DFT results

- InAlP2 (P-4m2), +0.8% uniaxial strain along [110]: DFT-PBE volume 23.5 Å³ per atom
- BiNbTe3Se (Pmn21): SCAN density of states within about 0.4 eV of the Fermi level 0.451 states/eV per atom
- CdHgTe2 (cadmium mercury telluride) (P-4m2): DFT-PBEsol volume 34.4 Å³ per atom
- sodium-doped SnSe with a dopant concentration of 10^20.1 cm⁻³, grown at 500 °C and anion share 1: HSE (33% exact exchange) defect energies in mass action log10 of the holes per cm³ 20.10, supersaturation 0.176 eV
- TaSF2 (P4/mmm): DFT-PBE density 5.28 g/cm³, energy above competing phases 354 meV/atom, cohesive energy 5.40 eV/atom, states at Fermi level 0.46 per eV per atom
- 3R-MoSSe (R3m), sheet, 1 layer: PBE+D3(BJ) cleavage energy 0.57 J/m²
- CaCd2P2 (calcium cadmium phosphide) (P-3m1): DFT-PBEsol volume 21.7 Å³ per atom [experimental value: volume 22.28 Å³/atom (diffraction)]
- ferroelastic lead phosphate: DFT-HSE06 theoretical band gap 4.83 eV
- Hf2SnN MAX phase: PBEsol with the coupling to phonons Sommerfeld coefficient γ 5.05 mJ/(mol K²)
- L21 Pd2MnSn: DFT-r2SCAN formation energy -0.53 eV per atom
- rhombohedral Sb (R-3m): DFT-PBEsol volume 29.9 Å³ per atom [experimental value: volume 29.96 Å³/atom (4 K, diffraction)]
- SiPCl (P-3m1): r2SCAN+rVV10 theoretical band gap 2.53 eV